When ScPd2Zn (P4/mmm) is calculated with DFT-r2SCAN, the density is 8.530 g/cm³, the mean distance to the nearest neighbour is 2.772 Å, the lattice constant a is 4.114 Å, the lattice constant c is 3.717 Å and the mean distance from the Zn site to its 12 nearest neighbours is 2.818 Å.
When Sb on Sn's site in Ag2HgSnTe3S (Cm) is calculated with r²SCAN+rVV10 with HSE06 band edges, the zero phonon line (hole capture at charge 0) is 0.36 eV, the relaxation energy (hole capture at charge 0) is 0.13 eV, the mean phonon energy (hole capture at charge 0) is 19 meV, the lower bound on the Huang Rhys factor (hole capture at charge 0) is 6.6, the classical barrier to nonradiative capture (hole capture at charge 0) is 0.11 eV and the emission peak if radiative (hole capture at charge 0) is 0.23 eV.
When BaPdP2O7 (Pnma) is calculated with DFT-r2SCAN, the energy above hull is 0.0 meV/atom, the cohesive energy is 5.35 eV/atom and the density is 4.32 g/cm³.
When Ca2InS4 (P-1) is calculated with r²SCAN shifted to the HSE06 gap, the calculated onset above band gap is 0.13 eV, the onset of direct absorption at 10 per μm is 3.19 eV, the direct absorption at 589 nm is 0.00 per μm and the efficiency of an ideal solar cell 0.5 μm thick by direct absorption is 6.5 %.
When electrons in the conduction band of ordered Mg0.5Zn0.5SiAs2 (I-4) is calculated with HSE06+SOC, the Seebeck coefficient at 600 K (doping 1e+18 per cm³) is -525 μV/K, the Seebeck coefficient at 600 K (doping 1e+19 per cm³) is -335 μV/K, the Seebeck coefficient at 600 K (doping 1e+20 per cm³) is -191 μV/K and the Seebeck coefficient at 600 K (doping 1e+21 per cm³) is -77 μV/K.
We ran HISS on the (10-10) CrNi5 surface (P-62m) (11.0 Å thick film) (remark: doubtful) and found that its work function is 4.0 eV.
When ordered In0.75Ga0.25Se0.5S0.5 (R3m) (under 3 GPa pressure) is calculated with HSE06+D3(BJ), the lowest optical phonon at the zone centre (negative if imaginary) is 33.48 cm⁻¹.
When Sc3P (Cmcm) is calculated with DFT-r2SCAN, the plasma frequency is 1.72 eV, the rms Fermi velocity is 1.79 ×10⁵ m/s, the resistivity times mean free path is 32.7 ×10⁻¹⁶ Ω m², the lowest plasma frequency is 0.90 eV, the highest plasma frequency is 2.52 eV and the resistivity times mean free path along best axis is 16.6 ×10⁻¹⁶ Ω m².
When Y2PdAg (Fm-3m) is calculated with PBEsol+DMFT, the largest lasting moment of a d shell in the paramagnet is 0.013 μB, the largest instantaneous moment of a d shell is 0.742 μB and the mass enhancement of the quasiparticles is 1.004.
When PdAg4Au4 (I4/mmm) is calculated with DFT-r2SCAN, the permittivity at 633 nm (ε1) is -10 and the permittivity at 633 nm (ε2) is 9.2.
When Cu2PtO4 (C2/m) is calculated with DFT-r2SCAN, the bulk modulus is 116 GPa.
We ran DFT-HSE06 on NaLi2BiI6 (R3) and found that its lowest optical phonon at the zone centre (negative if imaginary) is 34.74 cm⁻¹.
We ran DFT-HSE06 on Rb3Ag2HgCl9 (P-3m1) and found that its calculated band gap with spin-orbit coupling is 0.00 eV.
When ScTaO4 (scandium tantalate) (P2_1/c) is calculated with DFT-PBEsol, the calculated smallest direct gap is 2.618 eV.
When Nb3VS8 (R-3m) is calculated with r²SCAN+rVV10, the states at the Fermi level per eV per atom of its element (Nb 4d) is 0.73, the states at the Fermi level per eV per atom of its element (V 3d) is 1.14 and the states at the Fermi level per eV per atom of its element (S 3p) is 0.17.
We ran DFT-r2SCAN on LaPd4In2Al (R-3m) and found that its reflectance (450 nm) is 38 %, its reflectance (550 nm) is 51 %, its reflectance (633 nm) is 69 % and its reflectance (650 nm) is 71 %.
When CuPd5Se8 (C2/m) is calculated with DFT-r2SCAN, the net moment is 0.0 μB per atom.
We ran r²SCAN+rVV10 on NH4N2SO2F5 (P2_1/m) and found that its electron mass (along a) is 2.2 m_e, its electron mass (along b) is 3.2 m_e and its electron mass (normal to the ab plane) is 26 m_e.
When Rb3ZnNi2F9 (P-3m1) is calculated with r²SCAN+U, the nearest neighbours (Ni–F) is 2.04 Å, the nearest neighbours (Zn–F) is 2.05 Å and the nearest neighbours (Rb–F) is 2.88 Å.
We ran BEEF-vdW on Mg2Cu6B (Fm-3m) and found that its energy of formation is 0.0 eV per atom.
We ran r²SCAN+U on MnP2O6 (manganese(II) metaphosphate) (C2/c) and found that its energy above hull is 0.0 meV/atom and its density is 3.24 g/cm³. In the lab, MnP2O6 (amorphous) shows a density of 2.92 g/cm³ (melt-quenched glass).
When Si on Al's site in Al4CO4 (Cmc21) (site 8b at 0.23 0.34 0.79, in the growth that favours it most) is calculated with r²SCAN with HSE06 band edges, the formation energy with Fermi level in mid gap is 0.99 eV.
We ran DFT-r2SCAN on AgCd(SO4)2 (C2/m) and found that its energy of formation is -1.3 eV per atom.
When Ta3Nb4Zn (P4/mmm) is calculated with DFT-r2SCAN, the nearest neighbours (Nb–Zn) is 2.76 Å and the nearest neighbours (Ta–Nb) is 2.85 Å.
We ran DFT-HSE06 on CuTaF6 (I4/m) and found that its calculated band gap is 2.9 eV.
When ScMgGa2 (Cmcm) is calculated with DFT-r2SCAN, the field gradient Vzz (Sc) is 3.34 ×10²¹ V/m², the field gradient's asymmetry (Sc) is 0.82, the quadrupole coupling size (Sc) is 17.8 MHz, the highest NQR line (Sc) is 3.53 MHz, the field gradient Vzz (Mg) is -1.05 ×10²¹ V/m² and the field gradient's asymmetry (Mg) is 0.00.
We ran DFT-r2SCAN on GdCuPb (P6_3mc) and found that its largest spin moment within a sphere is 7.12 μB and its best other order less best altermagnet is -19 meV per magnetic atom.
When ZnAlAsS (R3m) is calculated with DFT-r2SCAN, the highest phonon frequency is 453 cm-1, the highest longitudinal phonon frequency at gamma is 453 cm-1, the mean phonon frequency is 225 cm-1, the Debye temperature of the mean phonon frequency is 432 K, the widest phonon gap is 80 cm-1 and the zero point energy is 41.9 meV/atom.
When the 119Sn Mössbauer spectrum of Y2Pt4SnGe3 (P-4m2) is calculated with DFT-r2SCAN, the isomer shift against CaSnO3 or SnO2 (Sn) is 1.64 mm/s, the quadrupole splitting (Sn) is 0.91 mm/s, the field gradient Vzz (Sn) is -11.0 ×10²¹ V/m² and the field gradient's asymmetry (Sn) is 0.00.
We ran DFT-r2SCAN on NaLa2RhO6 (P21/c) and found that its other spins edge below the valence band top is 0.36 eV and its other spins edge above the conduction band bottom is 2.57 eV.
We ran DFT-r2SCAN on Ba2MgSi2O7 (C2/c) and found that its gap slope with pressure is 60.4 meV/GPa, its calculated gap slope with log volume is -4.88 eV, its calculated least direct gap slope with log volume is -5.10 eV and its hydrostatic bulk modulus is 80.8 GPa. In experiments on it, the bulk modulus is 85 GPa (high-pressure synchrotron X-ray diffraction).
When Y2Rh3CuSi4 (P-4m2) is calculated with DFT-r2SCAN, the unscreened plasma energy of free electrons is 4.46 eV, the least unscreened plasma energy over polarisations is 3.12 eV, the lowest plasmon is 17.59 eV, the plasmonic quality −ε1/ε2 at 633 nm is 0.55, the sunlight absorbed by an opaque piece is 37 % and the daylight through a 10 nm film is 41 %.